[MS0] CrAl3, (0001) film, about 9 Å thick, with Ga for the outermost Al: electronic density of states near the Fermi level (within about 0.2 eV) = 0.501 states/eV per atom, spin polarisation near the Fermi level = -15.05 %, largest atomic spin magnetic moment = 3.178 Bohr magnetons
[r2SCAN meta-GGA] Zn2SiO4-II: energy above hull (E_hull) = 16 meV/atom, cohesive energy = 4.96 eV/atom, crystal density = 4.67 g/cm³ [experimental value: Zn2SiO4 (willemite, R-3): density 4 g/cm³ (specific gravity)]
[r2SCAN meta-GGA] wurtz-stannite Li2CdGeO4, at 600 K: 50% thermal conductivity accumulation frequency at 100 nm grain size = 61 cm-1, 90% thermal conductivity accumulation frequency at 100 nm grain size = 241 cm-1
[linear response in r2SCAN] Pr3Pt4 (space group R-3): EPC constant λ calculated with r2SCAN = 0.39
[r2SCAN+rVV10] C12H18Cu4I4N4 (space group P-1): elastic constant C11 = 36.4 GPa, elastic constant C12 = 11.5 GPa, elastic constant C13 = 13.7 GPa, elastic constant C22 = 34.1 GPa, elastic constant C23 = 19.8 GPa, elastic constant C33 = 26.6 GPa
[vdW-DF3-opt2] HgS (space group P42/mnm): mean atomic volume = 27.6 Å³ per atom [experimental value: HgS (F-43m): volume 25.05 Å³/atom (diffraction)]
[r2SCAN meta-GGA] Ti5AlPb2 (space group I4/mcm): net magnetic moment μ = 0.00 μB/atom
[PBEsol+SOC] CaIrGe3 (space group I4mm): root-mean-square Fermi velocity = 0.59 ×10⁶ m/s, ħω_ln = 13 meV, root-mean-square phonon energy ħω_2 weighted by electron–phonon coupling = 16 meV, λ⟨ω²⟩ = 120 meV², λ-weighted median phonon energy = 13 meV, maximum phonon energy = 34 meV